cubic NdPt₂(111) deposited on trigonal CaZn₂As₂(0001) by r²SCAN+rVV10 -> minimum atom–atom distance between film and substrate 2.43 Å, interface dipole Δ -0.189 eV
HZO (No. 7), complex of tantalum on the hafnium site and scandium on the hafnium site, ordered mixed crystal by DFT-HSE06 -> (+/0) charge transition level above the VBM 0.57 eV, (+/0) charge transition level below the CBM 5.01 eV, (0/-) charge transition level above the VBM 4.81 eV, (0/-) charge transition level below the CBM 0.77 eV
VRe₂Se₄ (No. 1) by DFT-r2SCAN -> minimum V–Se interatomic distance 2.46 Å, minimum Re–Se interatomic distance 2.50 Å
Sc2FePt (P4/mmm) by DFT-r2SCAN -> lightness in the CIE L*a*b* color space 76, CIELAB a* (+ red, − green) 3, b* coordinate in CIELAB colour space 6, chroma in the CIE L*a*b* colour space 7
ζ-V2O5 (C2/m) by r²SCAN+U -> cell volume per atom 12.5 Å³/atom; vs measured: V2O5 (Pmmn): volume = 12.91 Å³/atom (diffraction)
a-(Ga₀.₅₇In₀.₄₃)₂O₃ by r²SCAN+rVV10 (remark: a learned potential made the glass) -> density d 6.06 g cm⁻³
LaAgZn (Pnma) by DFT-r2SCAN -> number of electrons in occupied 3d states per Zn atom 9.9, EF-referenced center of mass of the occupied Zn 3d partial DOS -7.34 eV
HfPdGe (No. 186), indium on the germanium site, on 1 of 12 sublattice sites by PBEsol+DMFT -> largest persistent d-electron local moment in the paramagnet 0.022 Bohr magnetons, maximum short-time (τ = 0) d-shell moment 0.815 Bohr magnetons
yavapaiite (potassium iron(III) sulfate) by r²SCAN+U (remark: without LO-TO splitting) -> highest Γ-point phonon frequency 1280 cm⁻¹; vs measured: highest zone-centre phonon = 1249 cm⁻¹ (powder, FTIR absorption in a KBr pellet)
MgHfO3 (R-3), at 300 K by DFT-r2SCAN -> grain-interior phonon thermal conductivity parallel to a at 100 nm grain size 5.0 W m⁻¹ K⁻¹, lattice thermal conductivity κL of an individual 100 nm crystallite along the b axis 5.0 W m⁻¹ K⁻¹, c-axis lattice thermal conductivity of a single 100 nm grain 4.4 W m⁻¹ K⁻¹
BaAg₂SnSe₄ (No. 23) by HSE06 + SOC -> 600 K intrinsic carrier concentration 2.8e+15 per cm³, 900 K intrinsic carrier concentration 1e+17 per cm³
Nb₂SeS₃ (No. 166) by r²SCAN+rVV10 -> minimum Nb–S interatomic distance 2.48 Å, minimum Nb–Se interatomic distance 2.60 Å
Sr8CuZn2 (P-1) by DFT-r2SCAN -> magnetization M 0.03 μB per atom
SrPdCu (No. 187) by DFT-r2SCAN -> cell volume per atom 22.6 Å³/atom
Sb₂F₇ (No. 11) by DFT-HSE06 -> calculated VBM–CBM gap 5.35 eV
2H-gallium(III) phosphide by DFT-r2SCAN -> calculated minimum direct energy gap 1.73 eV; vs measured: GaP (P63mc): band gap = 2.19 eV (nanostructure, film, 10 K, photoluminescence excitation)
Ca₃Pd₂Ag₂ (No. 65) by DFT-r2SCAN -> volume-specific absorption cross-section σ_abs/V of a small sphere in H₂O (400–700 nm) 34 μm²/μm³, volume-specific absorption cross-section σ_abs/V of a small sphere in H₂O (700–1350 nm) 7.6 μm²/μm³
NaCaLuH₆ (No. 174) by DFT-r2SCAN -> mh* (harmonic average over directions) 1.601 m_0
CsTlZn2Sb2 (P-3m1), neutral Zn-on-Sb antisite, 24-atom cell, from the pure elements by WC (remark: doubtful: it includes the strain energy of another functional's geometry) -> ΔEf 1.80 eV
CaAs (No. 194), NiAs-type before relaxation by PET-MAD-S 1.6 (machine-learned potential) -> cell volume per atom 26.3 Å³/atom; vs measured: CaAs (P-62m): volume = 26.39 Å³/atom (diffraction)
BaCuP (No. 194) by DFT-r2SCAN -> ρ_calc 5.502 g cm⁻³, ⟨dNN⟩ 2.727 Å, a-axis length 4.194 Å, c 9.190 Å, average of the 3 shortest interatomic distances from the Cu site 2.421 Å; vs measured: a = 4.239 Å (X-ray diffraction)
NaGe₂N₃ (No. 36), valence-band holes by HSE06 + SOC -> thermopower at room temperature for a doping level of 1e+18 cm⁻³ 740 μV K⁻¹, thermopower at room temperature for a doping level of 1e+19 cm⁻³ 542 μV K⁻¹, thermopower at room temperature for a doping level of 1e+20 cm⁻³ 344 μV K⁻¹, thermopower at room temperature for a doping level of 1e+21 cm⁻³ 156 μV K⁻¹
rubidium iron molybdate (No. 164) by r²SCAN+U -> E_hull 0.0 meV atom⁻¹, ρ_calc 3.63 g cm⁻³
Zr₃MnCo₇Ir (No. 160) by r²SCAN + SOC -> spin-only saturation magnetization μ₀M_s 0.89 T
Mn₂FeSi (No. 216) by DFT-r2SCAN -> max. atomic moment 2.96 Bohr magnetons, μ0M 0.52 T, magnitude of the spin polarisation P at the Fermi energy 100 %
ordered zincblende InGaAs₂, Cᵢ diffusion, charge state 0, unpaired electrons: 2 by DFT-r2SCAN (remark: The search reached its limit of time before it had tried every likely hop, so a lower path is likelier than usual; In r2SCAN, with 0 unpaired electrons, a form that isn't compact lies up to 0.2 eV below the one that the barrier counts from; In r2SCAN, at the highest saddle, a mostly filled level lies 0.22 eV above the host's conduction edge, so with that method's gap the defect may not hold this charge there; In HSE06 the form with 0 unpaired electrons is 0.08 eV lower, and its own barrier is 0.68 eV) -> Em in the (0 0 1) plane 0.67 eV, Em (3D, upper bound) 1.80 eV
bismuth niobate (No. 36) by DFT-r2SCAN -> splitting of the top two valence bands 0.02 eV
RbSb₃Se₅ (No. 14) by r²SCAN + SOC -> magnitude of the valence-band spin splitting 0.00 meV, coefficient α of the SOC-induced valence-band spin splitting 0.00 eV Å, spin splitting ΔCB 0.00 meV, spin-splitting coefficient αCB 0.00 eV Å
cubic NiAl(110) deposited on monoclinic Sr₂Ru₃O₁₀(100) by r²SCAN+rVV10 -> W_sep 2.10 J/m^2, minimum atom–atom distance between film and substrate 1.71 Å, work function difference (film minus the substrate) 0.70 eV
Zr₃Zn₃Ga (No. 44) by DFT-r2SCAN -> number of electrons in occupied 4d states per Zr atom 3.3, EF-referenced center of mass of the occupied Zr 4d partial DOS -1.50 eV, number of electrons in occupied 3d states per Zn atom 9.9, EF-referenced center of mass of the occupied Zn 3d partial DOS -7.22 eV, number of electrons in occupied 4s states per Ga atom 1.3, EF-referenced center of mass of the occupied Ga 4s partial DOS -6.86 eV
Cs₂NaAlF₆ (No. 225) by DFT-r2SCAN -> magnetization M 0.00 μB per atom
CrCo2 (Cmcm) by r²SCAN + SOC -> spin-only saturation magnetization μ₀M_s 1.06 T